Simulation summary

Crystal & Symmetry & Case & Theory & Remark & Result & experiment \\
\hline
Se-As glass (40 at.% As, balance Se) & - & electrons trapped by the film itself, site-averaged & DFT-HSE06 & this method missed its lab check; a learned potential made the glass; only 2 of 6 sites gave a value & vertical level position in the gap measured from EV, charge change -2 to -1 0.58 eV; EC − Et, vertical transition -2 → -1 1.33 eV & - \\
sillimanite (Al2SiO5) & Pnma & Mg on Al's site, site 4a at 0 0 0 & r2SCAN with HSE06 band edges & further charges may be stable & number of unpaired spins in charge state 0 1; number of unpaired spins in charge state -1 0.00 & - \\
Y2VO4(PO4) & I-4m2 & at 600 K & DFT-r2SCAN & - & Λ_median of heat-carrying phonons 14 nm; median velocity of the phonons responsible for heat conduction 3.6 km/s; median relaxation time τ of the heat carriers 3.5 ps & - \\
ScSbN & Cmce & - & r2SCAN+rVV10 & - & volume 18.1 Å³ per atom & - \\
BaCuSb & P-6m2 & - & r2SCAN+rVV10 & - & interband ε2 at 3 eV 8.9; interband ε2 at 5 eV 6.6 & - \\
Te2O3F2 & P-1 & - & r2SCAN+rVV10 & - & elastic stiffness constant C45 1.6 GPa; elastic stiffness constant C46 -6.9 GPa; elastic stiffness constant C56 -5.3 GPa & - \\
Mg3AlB8 & P6/mmm & neutral B-on-Al antisite defect, cell size N_atoms = 48 & PBEsol+D3 & - & near-Fermi-level density of states (DOS, window half-width ≈ 0.4 eV) 0.204 states/eV per atom & - \\
EuAtCl & Pnma & - & r2SCAN+rVV10 shifted to the HSE06 gap & - & direct absorption onset at α = 1 μm⁻¹ 3.39 eV; calculated optical absorption onset relative to Eg 0.20 eV; direct absorption onset at α = 10 μm⁻¹ 4.09 eV; α_direct at λ = 589 nm 0.00 per μm; ideal solar cell efficiency for a 0.5 μm thick absorber with direct absorption only 1.8 % & - \\
Ga4AsP3 & P-43m & - & DFT-r2SCAN & - & average LO phonon energy 46 meV & - \\
tetragonal BaO2 & I4/mmm & ε_[100] = -3%, uniaxial & DFT-PBEsol & without LO-TO splitting & highest optical phonon frequency at Γ 918 cm-1 & unstrained BaO2 (I4/mmm): highest zone-centre phonon 843 cm⁻¹ (powder, Raman) \\
P42/mnm IrO2(100) on Pn-3m SiC2N4(110), fit 2 & - & - & r2SCAN+rVV10 & this method failed a lab check: work of separation & interfacial work of separation 0.608 J m-2 & - \\
La2Ni3AlGe4 & P-4m2 & - & DFT-r2SCAN & - & optical dielectric constant (real part, 633 nm) 2.8; imaginary part of the relative permittivity at 633 nm 15 & - \\